Crystal  Space group  Case  Theory  Volume [Å³/atom]  experiment
NaInZrSe3  P21/m  -  r²SCAN+rVV10  25.0  -
NiTi13Sn2O32  #71  -  r²SCAN+U  10.6  -
Al2Te4O11  P21/c  -  r²SCAN  14.4  -
PtSnSeS2  #12  (010)-plane biaxial strain: -0.75%  r²SCAN+rVV10  24.3  -
ScAlTa2O8  P2/m  -  r²SCAN  11.1  -
Y6Sb5S  #12  -  r²SCAN+rVV10  28.1  -
Rh2SbO6  P42/mnm  -  r²SCAN  10.9  -
C2H6Zn  #14  -  vdW-DF3-opt2  9.4  volume 10.61 Å³/atom (150 K, diffraction)
HgAlSBr  #156  -  SOGGA  26.2  -
wurtsalt ZnZrN2  -  -  r²SCAN  12.3  -
C10H12Cl2AgN4O2  P-1  at 6 GPa  r²SCAN+D3(BJ)-ATM  8.5  -
C9H16N2O4S  #4  -  r²SCAN+rVV10  8.3  -